DFT results

* yttrium iridium hydride (YIrH3) in No. 63: DFT (r2SCAN) density of states at the Fermi energy including spin-orbit interaction 0.08 per eV per atom, cohesive energy E_c including the spin-orbit interaction 4.21 eV atom⁻¹
* MnP3O9 in Cc: r2SCAN+U N_V (300 K) 1.1e+21 cm^-3, E(VB) − E(VB−1) in the spin channel of the valence-band maximum 0.00 eV, ΔE to VB top of opposite spin 0.52 eV
* AgGeF6 in No. 12: r2SCAN+rVV10 magnetic moment 0.00 μB per atom
* Pd-Pt-Cu compound Pd3PtCu6 in No. 11: DFT (r2SCAN) mean net atomic charge of Pd from Bader analysis -0.28 e, mean net atomic charge of Pt from Bader analysis -0.55 e, mean net atomic charge of Cu from Bader analysis 0.23 e
* magnesium aluminum germanide (Mg2AlGe) in No. 11: DFT (r2SCAN) ρ × λ (worst axis) 34.8 ×10⁻¹⁶ Ω m²
* Sr2RhGa7 in P-4m2: DFT (r2SCAN) interband part of Im ε(ω) at a photon energy of 0.5 eV 64, interband part of Im ε(ω) at a photon energy of 0.75 eV 38, interband part of Im ε(ω) at a photon energy of 1 eV 22, interband part of Im ε(ω) at a photon energy of 1.25 eV 16, interband part of Im ε(ω) at a photon energy of 1.5 eV 16, interband part of Im ε(ω) at a photon energy of 2 eV 26
* magnesium cadmium mercury sulfide (MgCd3Hg2S6) in No. 156, under uniaxial strain of -0.8% in the [11-20] direction: hybrid DFT (HSE06) lattice parameter along the a axis 4.158 Å, c 20.26 Å, crystallographic density D_x 5.259 g/cm3, mean nearest-neighbour distance 2.525 Å, shortest Mg–X distance (X in the first shell) 2.454 Å, largest Mg–ligand distance in the first coordination shell 2.498 Å
* magnesium telluride (MgTe) in No. 136, at 1 GPa: DFT (LDA) cell volume per atom 32.9 A^3/atom; vs experimental value: MgTe (P63mc) at ambient pressure: volume = 33.00 Å³/atom (diffraction)
* Cu2HgGeTe2Se2 in C2, at 300 K: r2SCAN+rVV10 median mean free path of heat-carrying phonons 51 nm, median phonon group velocity (heat-carrying modes) 1.7 km/s, κ-weighted median phonon relaxation time 32 ps
* SrPd3Ag2 in P6/mmm: DFT (r2SCAN) cell volume per atom 19.6 A^3/atom
* calcium platinum nitride (CaPtN) in No. 123: PET-MAD-S 1.6 (machine-learned potential) C44 27.47 GPa, ν (Hill average) 0.288, polycrystalline P-wave velocity 4.654 km/s, polycrystalline shear wave velocity 2.539 km/s, θ_D from elastic constants 330.0 K
* güggenite (Cu2MgO3): r2SCAN+D4 density of states within about 0.4 eV of the Fermi energy 0.345 states/eV per atom
* Ir5Ni in P4/mmm: hybrid DFT (HSE06) cell volume per atom 13.4 A^3/atom
* Er-Cu-In compound ErCuIn in No. 189: DFT (r2SCAN) elastic constant C11 150 GPa, elastic constant C12 41.2 GPa, elastic constant C13 75.9 GPa, elastic constant C33 102 GPa, elastic constant C44 72.1 GPa
* D022 Ni3V: r2SCAN+D4 formation energy from the elements -0.23 eV atom⁻¹
* Cs2BeS2 in P21/c: hybrid DFT (HSE06) theoretical direct gap E_g^dir 3.98 eV, theoretical band gap with SOC 3.85 eV
* Pt5InP in P4/mmm: DFT (r2SCAN) Pt-5d N(E_F) per eV per Pt atom 0.16, In-5s N(E_F) per eV per In atom 0.049, In-5p N(E_F) per eV per In atom 0.12, P-3p N(E_F) per eV per P atom 0.085
* La2ScTaO7 in Imma: DFT (r2SCAN) clamped-ion dielectric permittivity ε(∞) 4.53, ionic part of the relative permittivity 31.7, n 2.13, n_max − n_min 0.037, below-bandgap Fresnel reflectance 0.130, electronic polarizability 19.6 Å³ per formula unit
* zirconium cobalt phosphide (ZrCoP) in No. 62: DFT (r2SCAN) modulus of rigidity 123 GPa, tensile modulus 309 GPa, Poisson ratio (ν) 0.25, crystallographic density D_x 7.27 g/cm3, bulk modulus (K) 205 GPa, A^U 0.10
* Sc2Po3 in No. 12: r2SCAN+rVV10 CIELAB lightness L* 71, a* 3, yellowness (b*) 5, C* (CIELAB color) 6
* tantalum telluride (TaTe5) in No. 63: r2SCAN+rVV10 cell volume per atom 31.6 A^3/atom
* As3PO4F4 in No. 1: HSE06+D3(BJ) (remark: doubtful) directionally averaged hole effective mass (harmonic mean) 2.752 m0
* terbium iron silicide (TbFeSi) in No. 129: DFT (r2SCAN) (remark: 4f moments left out) fractional change in magnetic moment per fractional change in volume 0.91, bulk modulus (K) 92.9 GPa
* sodium strontium osmium chloride (Na2SrOsCl8) in No. 10: r2SCAN+rVV10 magnetic moment 0.00 μB per atom